Simulation summary

formula; symmetry; system; method; remark; result; experimental value
NaLi3Cl4; Pm-3m; -; PET-OMat-S (machine-learned potential); -; mixing enthalpy with respect to Fm3̄m NaCl and Fm3̄m LiCl 32.20 meV per atom; -
orthorhombic EuAuCd; Pnma; -; DFT (PBE); -; atomic volume 25.4 Å³/atom; volume = 24.91 Å³/atom (diffraction)
trigonal YAl₂C₂; P3̄m1; -; r2SCAN meta-GGA; -; atomic volume 13.6 Å³/atom; -
MgPb; P4/mmm; -; r2SCAN meta-GGA; -; net magnetic moment μ 0.00 Bohr magnetons per atom; -
La2Ni2Te; P-6m2; -; r2SCAN meta-GGA; -; "crystal density 6.86 g/cm3; energy relative to competing phases 41 meV per atom; E_coh 4.75 eV atom⁻¹; D(E_F) 0.96 per eV per atom"; -
LiIO3; P63; -; PET-OMAD-S (machine-learned potential); -; bulk modulus K 39 GPa; bulk modulus = 33.5 GPa
LaTeCl; P4/nmm; -; r2SCAN+rVV10; -; formation energy per atom -2.36 eV atom⁻¹; -
cubic Ca₄Mg₁₂ZrAl₁₂; I4̄3m; -; r2SCAN meta-GGA; -; atomic volume 20.6 Å³/atom; -
tetragonal Li₂Ti₄Os₂Rh₃; I4/mmm; -; r2SCAN+rVV10; -; "crystal density 9.38 g/cm3; E_coh 5.89 eV atom⁻¹; D(E_F) 0.46 per eV per atom"; -
Cs3BaBr5; C2/c; -; r2SCAN+rVV10; -; "crystal density 3.95 g/cm3; energy relative to competing phases 63 meV per atom; E_coh 3.48 eV atom⁻¹"; -
KLaCo4As4; P4/mmm; -; r2SCAN meta-GGA; -; atomic volume 18.8 Å³/atom; -
tetragonal LuOBr (lutetium oxide bromide); P4/nmm; -; r2SCAN+rVV10; without LO-TO splitting; maximum zone-center phonon frequency (no LO-TO splitting) 585 1/cm; -
NaCl-type sodium iodide; -; at 1 GPa; DFT (PBEsol); without LO-TO splitting; maximum zone-center phonon frequency (no LO-TO splitting) 139 1/cm; NaI (Fm-3m): highest zone-centre phonon = 115 cm⁻¹ (film, far-infrared transmission)
LaYO3; P21/m; -; MACE-MPA-0 (machine-learned potential); -; formation energy per atom -3.61 eV atom⁻¹; -
Cs2PdAs2; Cmcm; -; r2SCAN+rVV10; -; "crystal density 5.23 g/cm3; E_coh 3.08 eV atom⁻¹"; -
fcc calcium metal; -; -; DFT (PBE); doubtful; "linear CTE α_avg (300 K) 21.10 ×10⁻⁶ K⁻¹; Grüneisen parameter at room temperature 1.118"; linear thermal expansion coefficient = 22.7 10⁻⁶/K (273 to 573 K), Grüneisen parameter = 1.2